DFT results

strontium nitride Sr$_2$N (R-3m, no. 166) / r2SCAN / bulk resistivity at room temperature 8.5 micro-ohm cm
marcasite-type FeSe$_2$ (Pnnm, no. 58) / vdW-DF3-opt2 / length of lattice vector a 4.783 Å / lattice constant b 5.752 Å / c-axis length 3.573 Å; vs experiment: a = 4.789, b = 5.777, c = 3.579 Å (148 K, diffraction, on the paper's own axes)
cubic GeTe(110) deposited on γ-Sr$_2$GeSe$_4$(010) / r2SCAN+rVV10 with HSE06 band edges / valence-band offset (GeTe minus Sr$_2$GeSe$_4$) 1.21 eV / conduction-band offset (GeTe minus Sr$_2$GeSe$_4$) -1.14 eV
hexagonal La(0001)/tetragonal ZrH$_2$(101) stack / r2SCAN+rVV10 / work of separation W$_{sep}$ 1.79 J/m² / shortest nearest-neighbor distance across the interface 2.41 Å / ΔΦ (La relative to ZrH$_2$) -0.440 eV
cerium yttrium indium telluride CeY$_2$In$_3$Te$_6$ (C2/m, no. 12) / r2SCAN+rVV10 / mean Ce Bader volume 22.8 Å^3 / mean Y Bader volume 16.8 Å^3 / mean In Bader volume 29.8 Å^3 / mean Te Bader volume 43.9 Å^3
SrNiIn3 (I4mm) / r2SCAN / average interband ε₂ between 800 and 2500 nm 29
SnCuDy₃Se₇ (P6₃) / r2SCAN / energy spacing of the two uppermost valence bands 0.00 eV
KOH·4H2O (P21/c) / r2SCAN+rVV10 / nearest-neighbour bond length d(O–H) 0.97 Å / nearest-neighbour bond length d(K–O) 2.73 Å
manganese platinum selenide MnPt$_3$Se$_8$ (R-3m, no. 166), (0001)-oriented surface, 4 Se termination above MnPt$_3$, from the bulk band edges / r2SCAN+rVV10 / conduction band minimum below the vacuum level 5.24 eV
SnGeO$_4$ (I4$_1$md, no. 109), Sb atom occupying a Ge lattice site / DD-RSH-CAM / (0/+) defect level above the top of the valence band 4.35 eV / (0/+) defect level below the bottom of the conduction band 0.01 eV
cesium palladium chloride CsPdCl$_3$ (Ibam, no. 72), valence-band holes / HSE06 + SOC (remark: The holes are so heavy that they may hop rather than move in bands, which the calculation assumes) / S (600 K, doping 1e+18 cm⁻³) 770 uV/K / S (600 K, doping 1e+19 cm⁻³) 571 uV/K / S (600 K, doping 1e+20 cm⁻³) 373 uV/K / S (600 K, doping 1e+21 cm⁻³) 178 uV/K
Ca$_2$Si$_5$N$_8$ (Cc, no. 9) / diffusion Monte Carlo on cohesion (with LDA's fixed nodes) / cohesive energy E$_{coh}$ from diffusion quantum Monte Carlo 5.79 eV atom⁻¹
rhombohedral Mn$_5$Al$_8$, 600 K / r2SCAN (remark: metallic, and in good metals electrons carry most of the heat; the lattice part leaves out scattering by electrons, so may be too high) / lattice heat conductivity 1.5 W/m-K / phonon thermal conductivity of the isotopically pure crystal 1.5 W/m-K / κ$_{lat}$ (grain size 100 nm) 1.4 W/m-K / phonon thermal diffusivity D$_{ph}$ 0.55 mm²/s / isochoric volumetric heat capacity 2.78 MJ/(m³ K) / heat-capacity-weighted anharmonic linewidth (% of frequency) 4.2
Zr-Pt-Zn compound Zr$_2$PtZn (Amm2, no. 38) / r2SCAN / density of states at the Fermi energy 0.82 per eV per atom
Sr-Al-Sn compound SrAlSn$_2$ (P2$_1$/m, no. 11) / r2SCAN / real part ε$_1$ of the complex permittivity for 633 nm light 14 / imaginary part of the dielectric function at 633 nm 18
La-Hg compound LaHg$_2$ (P6/mmm, no. 191) / r2SCAN / real part ε$_1$ of the complex permittivity for 633 nm light -12 / imaginary part of the dielectric function at 633 nm 18
Y4GeAs2S (P2/m) / HSE06 / calculated bandgap 0.00 eV
strontium niobium oxide SrNb$_5$O$_8$ (P4/m, no. 83), neutral vacancy on the O sublattice (site 2 of 2), 28-atom supercell, referenced to the pure elements / r2SCAN / energy of formation 5.93 eV
zirconium titanium lead oxide ZrTiPbO$_2$ (Cmcm, no. 63) / SevenNet-l3i5 (machine-learned potential) (remark: doubtful: it relaxed to a cell whose proportions differ from the given one's by over 8%) / average volume per atom 16.3 Å³/atom
glassy La$_{40}$O$_{60}$, Fe atom occupying a La site, mean of the individual site values / HSE06 (remark: this method missed its lab check; a learned potential made the glass) / vertical level position in the gap measured from E$_V$, charge change -2 to -1 2.24 eV / E$_C$ − E$_t$, vertical transition -2 → -1 2.53 eV
CmBr$_2$F (R3m, no. 160) / r2SCAN+rVV10 / pressure derivative of the band gap -95.8 meV/GPa / calculated volumetric deformation potential of the energy gap 2.21 eV / calculated hydrostatic deformation potential of the lowest direct gap (dE/d ln V) 1.66 eV / d ln M/d ln V 0.01 / hydrostatic bulk modulus 23.1 GPa
beta-NiC$_2$O$_4$, 600 K / r2SCAN+U / median MFP of heat-carrying phonons 9.5 nm / median heat-carrier speed 3.6 km/s / median relaxation time of heat-carrying phonons 2.4 ps
Y-Co-Al compound YCo$_2$Al$_{10}$ (Cmcm, no. 63) / r2SCAN / 4d orbital population per Y atom (occupied states) 2.4 / Y 4d-band center vs. E$_F$ (occupied states) -2.92 eV / 3d orbital population per Co atom (occupied states) 8.1 / Co 3d-band center vs. E$_F$ (occupied states) -2.21 eV / 3p orbital population per Al atom (occupied states) 2.2 / Al 3p-band center vs. E$_F$ (occupied states) -4.48 eV
Cu5MgO8 (I-4m2) / r2SCAN+U / bulk elastic modulus 175 GPa